First-principles data

CdSnF6 (space group Fm-3m, #225) (under an applied pressure of 16 GPa) was studied in DFT-PBEsol, where its volume equals 15.8 Å³/atom. In experiments on CdSnF6 (R-3) at ambient pressure, the volume is 15.06 Å³/atom (diffraction). Ca2IrZnC (space group P4/mmm, #123) was studied in DFT-PBEsol, where its volume equals 19.3 Å³/atom. Within DFT-r2SCAN, Cu(O2)F (space group Pmn21, #31) is found to have a volume of 10.3 Å³/atom. Ti3Pb (space group P63/mmc, #194) was studied in DFT-HSE06, where its volume equals 18.2 Å³/atom. YScCu2Ge2 (space group P3m1) was studied in HSE12s+SOC, where its volume equals 17.8 Å³/atom. Within DFT-HSE06, Ta3Rh (space group Pm-3n, #223) is found to have a volume of 16.9 Å³/atom. Zn2TiO4 (space group C2, #5) was studied in DFT-r2SCAN, where its volume equals 10.8 Å³/atom. When Zn2TiO4 (P4322) is measured, the volume is 10.81 Å³/atom (diffraction). Within DFT-HSE06, MgTi2O4 spinel (space group Fd-3m, #227) (+1% [001] uniaxial strain) is found to have a volume of 10.8 Å³/atom. CeRhGa (space group Pnma, #62) was studied in DFT-r2SCAN, where its volume equals 19.9 Å³/atom. Within DFT-r2SCAN, CsLi2BiBr6 (space group R-3, #148) ((10-10) biaxial strain, ε = +1%) is found to have a volume of 37.9 Å³/atom. Within DFT-r2SCAN, Ca2Au3Ga (space group Pmm2, #25) is found to have a volume of 22.3 Å³/atom. Sr2AgZn3 (space group Cm) was studied in DFT-r2SCAN, where its volume equals 23.9 Å³/atom. Within DFT-HSE06, KSn3As3 (space group Pnma, #62) is found to have a volume of 31.2 Å³/atom. Li2MgGeSe4 (space group I-4, #82) was studied in PET-OMat-S+D3(BJ) (machine-learned potential), where its volume equals 23.6 Å³/atom. Pd5Pt2 (space group C2/m, #12) was studied in DFT-r2SCAN, where its volume equals 15.0 Å³/atom. Within DFT-PBEsol, SrIn2O4 (space group Fd-3m, #227) is found to have a volume of 15.1 Å³/atom. Experiment gives SrIn2O4 (Pnma) a volume of 13.10 Å³/atom (diffraction). Within r²SCAN+rVV10, Tl5Te2At (space group I4/mcm) is found to have a volume of 34.9 Å³/atom. IrAg (space group P-3m1, #164) was studied in DFT-r2SCAN, where its volume equals 15.5 Å³/atom. Rh3VAs4 (space group Pm) was studied in DFT-HSE06, where its volume equals 15.4 Å³/atom. wurtzite MgSe (space group P63mc) (-1.2% biaxial strain in the (10-10) plane) was studied in DFT-r2SCAN, where its volume equals 25.9 Å³/atom. Within DFT-r2SCAN, PrMgNi4H4 (space group Pmn21, #31) is found to have a volume of 10.2 Å³/atom. β-GaS (space group P63/mmc, #194) was studied in r²SCAN+rVV10, where its volume equals 21.6 Å³/atom. Experiment gives it a volume of 21.57 Å³/atom (diffraction). monoclinic HfO2 (space group P21/c) was studied in DFT-r2SCAN, where its volume equals 11.5 Å³/atom. In experiments on it, the volume is 11.53 Å³/atom (diffraction). ZrTiS4Br4 (space group C2, #5) was studied in r²SCAN+D3(BJ), where its volume equals 25.3 Å³/atom.